Calculated properties

monoclinic Sr3Mo2O7 (space group C2/c, #15)
functional: r²SCAN+U
largest atomic magnetic moment: 1.02 μ_B
magnetisation μ_0M: 0.00 T
energy advantage of parallel spin alignment over the best alternative arrangement: -99 meV per magnetic atom

amorphous 77HfO2·12TiO2·11SiO2
functional: r²SCAN+rVV10
remark: a learned potential made the glass
mass density ρ_m: 8.02 g/cc

monoclinic TlPaOBr4 (space group C2/m, #12)
functional: DFT-HSE06
calculated monolayer band gap: 3.38 eV

monoclinic MgPtSn2 (space group P21/m, #11)
functional: DFT-r2SCAN
principal EFG component V_zz at the Mg site: -1.96 ×10²¹ V/m²
Mg quadrupolar asymmetry parameter η_Q: 0.98
magnitude of the Mg quadrupole coupling constant: 9.42 MHz
highest Mg NQR frequency: 2.50 MHz
principal EFG component V_zz at the Sn site: 6.91 ×10²¹ V/m²
Sn quadrupolar asymmetry parameter η_Q: 0.39

monoclinic HfO2 (space group P21/c), F on O's site next to a vacancy of Hf
functional: DFT-r2SCAN
metastable ε(−2/−3) − E_v: 0.97 eV

perovskite lanthanum yttrium oxide
functional: DD-RSH-CAM
calculated widest gap in the density of states around E_F: 7.703 eV
calculated E_LUMO − E_HOMO: 7.703 eV

tetragonal Ca5In2Sn (space group I4/mcm, #140)
functional: DFT-r2SCAN
density of states at the Fermi energy including spin-orbit interaction: 0.65 per eV per atom

Cu2MoSe4 (space group P-42m), interstitial Cu
functional: r²SCAN+rVV10 with HSE06 band edges
ε(+1/0) − E_v: 1.17 eV
E_c − ε(+1/0): 0.19 eV

orthorhombic Mg5Zn6 (space group Cmmm, #65)
functional: DFT-r2SCAN
CIELAB lightness L*: 92
CIE a*: -1
colour coordinate b*: -2
colour coordinate C* (CIELAB): 2

trigonal Cs4Au6S5 (space group P31m, #157), evaluated at temperature T = 300 K
functional: r²SCAN+rVV10
lattice thermal conductivity κ_L of an individual 100 nm crystallite along the a axis: 0.49 W/m-K
intragranular κ_lat along the b axis (grain size 100 nm): 0.49 W/m-K
intragrain lattice thermal conductivity along c for a grain size of 100 nm: 0.34 W/m-K

Na3Sc2UTe6 (space group C2/m)
functional: DFT-HSE06
calculated energy gap: 1.2 eV

Sr2NBr (space group R-3m)
functional: DFT-r2SCAN
crystallographic density D_x: 4.55 g/cc
E_compound − E_competing phases: -109 meV/atom
cohesive energy (E_coh): 3.95 eV/atom

monoclinic Sc5AsSe5(010) slab (space group C2/m, #12), t_film = 8.1 Å
functional: DFT-PBEsol
WF: 3.7 eV

hexagonal lithium peroxide (LiO) (space group P-6m2, #187), P = 12 GPa
functional: DFT-HSE06
calculated energy gap: 3.8 eV
expt.: LiO (P63/mmc) at ambient pressure: optical gap 3.0 eV (powder, 295 K, UV/Vis diffuse reflectance)

orthorhombic FrPtH (space group Cmcm, #63)
functional: r²SCAN+rVV10
enthalpy of formation: -0.3 eV/atom

monoclinic BaMgB2O5 (space group P21/c, #14)
functional: DFT-r2SCAN
electron density-of-states effective mass: 0.54 mₑ
effective density of states in the conduction band at 300 K: 9.8e+18 cm^-3
gap to the next-higher conduction band: 0.89 eV
valence-band hole effective mass: 10 mₑ
valence band DOS mass: 11 mₑ
N_v at 300 K: 8.9e+20 cm^-3

rhombohedral BaCa3Pd6Cu2 (space group R3m, #160)
functional: MACE-MPA-0 (machine-learned potential)
elastic stiffness constant C44: 24.40 GPa
Poisson's ratio ν_H in the Hill approximation: 0.309
longitudinal wave velocity of the polycrystalline aggregate: 3.978 km/s
S-wave velocity of the polycrystalline material: 2.092 km/s
Debye temperature from elastic wave velocities: 258.1 K

monoclinic Tl2AgCuBr6 (space group P21/c, #14)
functional: r²SCAN+U+rVV10
Tl 6s partial density of states at the Fermi level per eV per Tl atom: 0.006
Tl 6p partial density of states at the Fermi level per eV per Tl atom: 0.004
Ag 4d partial density of states at the Fermi level per eV per Ag atom: 0.26
Cu 3d partial density of states at the Fermi level per eV per Cu atom: 0.30
Br 4p partial density of states at the Fermi level per eV per Br atom: 0.24

trigonal Eu3Mg2Cu2P4 (space group P-3m1, #164)
functional: HSE12s
magnetic moment per atom: 1.9 μB per atom

B19 WIr (space group Pmma, #51)
functional: PBEsol + spin-orbit coupling
superconducting gap Δ: 0.062 meV
λ_L: 39 nm
coherence length: 1400 nm
Sommerfeld constant γ including the electron-phonon factor (1 + λ): 4.0 mJ/(K² mol of formula units)
electronic density of states N(E_F) for both spin directions: 0.60 per eV per atom
ħω_p: 6.0 eV

In3GaSe4 (space group P3m1), -2.4% uniaxial strain along [11-20]
functional: PBE0@PBE
calculated E_g^dir: 1.865 eV

K2NiF4-type C2S
functional: DFT-r2SCAN
average frequency weighted by the Ca partial VDOS: 239 cm⁻¹
average frequency weighted by the Si partial VDOS: 487 cm⁻¹
average frequency weighted by the O partial VDOS: 465 cm⁻¹

triclinic Sr4La2Bi2Mg3NiTa4O24 (space group P-1, #2)
functional: DFT-r2SCAN
E_compound − E_competing phases: 27 meV/atom

monoclinic C5NCl5 (space group Pc, #7)
functional: r²SCAN+rVV10
B/G: 1.99
P-wave velocity V_P: 3.23 km/s
S-wave velocity V_S: 1.77 km/s
Debye sound velocity v_D: 1.97 km/s
Θ_D: 225 K
κ_L,min: 0.55 W/m-K